Computed values

Compound, Symmetry, System, expt., Functional, Remark, Result
monoclinic ordered BeSiAs1.5P0.5, C2, "As vacancy, on the 4c site with fractional coordinates (0.25, 0.26, 0.77)", -, hybrid DFT (HSE06), -, (+/0) CTL above the VBM 0.78 eV; (+/0) CTL below the CBM 0.82 eV; (0/-) CTL above the VBM 1.33 eV; (0/-) CTL below the CBM 0.27 eV
cubic CeCr2Al20, Fd-3m, -, -, DFT (r2SCAN), -, density of states at the Fermi level 0.46 per eV per atom
tetragonal Ba2Ca2Bi2S, I4/mmm, -, -, r2SCAN+rVV10, -, theoretical minimum direct band gap 0.79 eV; theoretical Eg^SOC 0.28 eV
Rh4IrPt3, C2/m, -, -, DFT (r2SCAN), -, volume-normalized absorption cross section of a small nanosphere in water (400–700 nm) 7.3 μm²/μm³; volume-normalized absorption cross section of a small nanosphere in water (700–1350 nm) 1.5 μm²/μm³
NaAsS2, P21/c, on the r2SCAN structure, band gap = 2.23 eV, evGW0, -, theoretical energy band gap 2.68 eV
Lu3SbO7, P-1, -, -, DFT (r2SCAN), -, avg. Bader charge (Lu) 2.23 e; avg. Bader charge (Sb) 3.08 e; avg. Bader charge (O) -1.40 e
monoclinic Ba2Pt6ZnSn, C2/m, -, -, DFT (r2SCAN), -, heat of formation -0.69 eV/atom
monoclinic Ag5InF8, C2/m, -, -, r2SCAN + spin-orbit coupling, "The undoped crystal's own electrons and holes change the coefficient by 10 μV/K or more up to 10¹⁸ per cm³ at 600 K and up to 10²⁰ at 900 K, and the second set's often at heavier doping and lower temperature too. Those values, of which some even have their sign reversed, hang on the gap, and on giving electrons and holes the same relaxation time. r2SCAN usually makes a gap too narrow. HSE06 gives these bands a gap of 2.23 eV; The holes are so heavy that they may hop rather than move in bands, which the calculation assumes", Seebeck coefficient S of the undoped material at 600 K -649 μV K⁻¹; Seebeck coefficient S of the undoped material at 900 K -445 μV K⁻¹